Calculated properties

Sr2NF (Fd-3m) by PET-MAD-S 1.6 (machine-learned potential) -> G_VRH 43.02 GPa, Hill-averaged Young's modulus 104.0 GPa, C11 112.0 GPa, C12 33.28 GPa, C44 45.65 GPa, isotropic Poisson ratio (VRH) 0.209
TaNb2Ru5 (Pbam) by DFT-r2SCAN -> absorption cross section per particle volume (C_abs/V) for a small sphere immersed in water, 400 to 700 nm 6.1 μm²/μm³, absorption cross section per particle volume (C_abs/V) for a small sphere immersed in water, 700 to 1350 nm 3.2 μm²/μm³
CaGeF (R-3m), at 600 K by DFT-r2SCAN -> phonon frequency below which 50% of the heat is carried for a grain size of 100 nm 75 cm^-1, phonon frequency below which 90% of the heat is carried for a grain size of 100 nm 158 cm^-1
Cd2P4SiSn (No. 82) by DFT-r2SCAN -> highest principal lattice thermal conductivity (LTC) at room temperature from an r2SCAN phonon BTE calculation 12.66 W/(m K)
beta-MgPd3 (No. 221) by DFT-r2SCAN -> Raman efficiency of the strongest peak 0 ×10⁻⁹ per cm per sr, Raman scattering efficiency integrated over the whole spectrum 0 ×10⁻⁹ per cm per sr
L12 FePd3 by B3LYP -> spin magnetic moment μS on the iron atom 3.74 Bohr magnetons, spin magnetic moment μS on the palladium atom 0.35 Bohr magnetons; vs measured: ordered moment 3 μB (for Fe, atomically ordered, neutron diffraction), ordered moment 0.51 μB (Cu3Au type, for Pd, ordered state)
F6GeHg3O2 (No. 164) by r²SCAN+rVV10 shifted to the HSE06 gap -> refractive index in the long-wavelength limit 1.72, high-frequency dielectric constant ε∞ 2.97, real refractive index (589 nm) 1.76, birefringence Δn at long wavelengths 0.160, Δn at 589 nm 0.178, Abbe coefficient 31
SrTa2O6 (strontium tantalum oxide) (No. 123) by DFT-PBEsol (remark: without LO-TO splitting) -> ω_max(Γ) 899 cm^-1
intermetallic Y3Mn2In3 (No. 189) by DFT-HSE06 (remark: doubtful) -> volume 25.3 Å³ per atom
Ca3UO6 (calcium uranium oxide) (No. 14) by DFT-r2SCAN -> modulus of rigidity 52.8 GPa, Young's modulus (Y) 137 GPa, negative ratio of transverse to axial strain 0.30, ρ_calc 5.34 g/cm^3, bulk modulus B 111 GPa, universal elastic anisotropy index 0.19
hexagonal B2Re by DFT-r2SCAN -> orbital-resolved DOS at EF for Re 5d (eV⁻¹ per Re atom) 0.46, orbital-resolved DOS at EF for B 2p (eV⁻¹ per B atom) 0.058
Br2CdH2S (No. 36) by r²SCAN+rVV10 -> hole mass along the a-axis 1.6 mₑ, hole effective mass along c 3.2 mₑ, mh* along b 8.6 mₑ
Ti4Ni15Sb (titanium nickel antimonide) (No. 123) by DFT-r2SCAN -> EFG tensor eigenvalue Vzz for Sb 4.14 ×10²¹ V/m², electric field gradient asymmetry η at the antimony nucleus 0.00, magnitude of the Sb quadrupole coupling constant 54.3 MHz, maximum antimony nuclear quadrupole resonance (NQR) frequency 16.3 MHz
Ba4Ga2Te2S5 (P4/mbm) by r²SCAN+rVV10 -> E_above_hull 0.0 meV/atom, cohesive energy per atom 4.54 eV/atom, ρ_calc 5.00 g/cm^3, DFT+SOC formation energy -1.822 eV/atom
intermetallic Er4RhIn (No. 216) by DFT-r2SCAN -> modulus of rigidity 35.7 GPa, Young's modulus (Y) 91.5 GPa, negative ratio of transverse to axial strain 0.28, ρ_calc 9.68 g/cm^3, bulk modulus B 69.7 GPa, universal elastic anisotropy index 0.00
Al7P4As3 (Cm), neutral Al vacancy (site 4 of 7), 42-atom cell, from the pure elements by r²SCAN+D3(BJ)-ATM (remark: doubtful: it includes the strain energy of another functional's geometry) -> defect formation enthalpy ΔHf 5.51 eV
intermetallic FeIr (No. 129) by DFT-r2SCAN -> formation energy from the elements -0.06 eV/atom
BeSnAsP (I212121), neutral P vacancy, P-rich by DFT-r2SCAN -> formation energy without structural relaxation 3.14 eV, change in total magnetic moment 1 Bohr magnetons
CdCrF6 (cadmium chromium fluoride) (No. 148) by r²SCAN+U and HSE06 -> maximum polar-mode LO frequency ωLO 714 cm^-1
intermetallic MgPdGa (No. 189), neutral V_Ga defect, Ga-rich by DFT-r2SCAN -> formation energy without structural relaxation 1.53 eV, change in total magnetic moment 0.0 Bohr magnetons
PbMn7O12 (lead manganese oxide) (No. 204) by DFT-HSE06 -> largest magnitude of the magnetisation integrated over one Mn-centred atomic sphere 3.43 Bohr magnetons; vs measured: PbMn7O12 (R-3): ordered moment 3.64 μB (for Mn, the largest of three sites' main Fourier components, at 1.5 K, by neutron diffraction, on a powder)
intermetallic Pd6Au5Al (No. 71) by DFT-r2SCAN -> nearest-neighbour Pd–Al distance 2.57 angstrom, nearest-neighbour Pd–Au distance 2.71 angstrom
Y2VIr4Si3 (P-4m2), 193Ir Mössbauer spectrum by DFT-r2SCAN -> average isomer shift relative to Ir metal 0.88 mm/s
Cd2Hg2S3Se (Amm2) by PET-MAD-S 1.6 (machine-learned potential) -> lowest q = 0 optical phonon frequency ν_opt (minus sign if imaginary) 19.54 cm^-1, isotropic average of the lattice thermal conductivity tensor at room temperature 0.793 W/(m K), κl,avg (300 K, no isotope scattering) 0.798 W/(m K)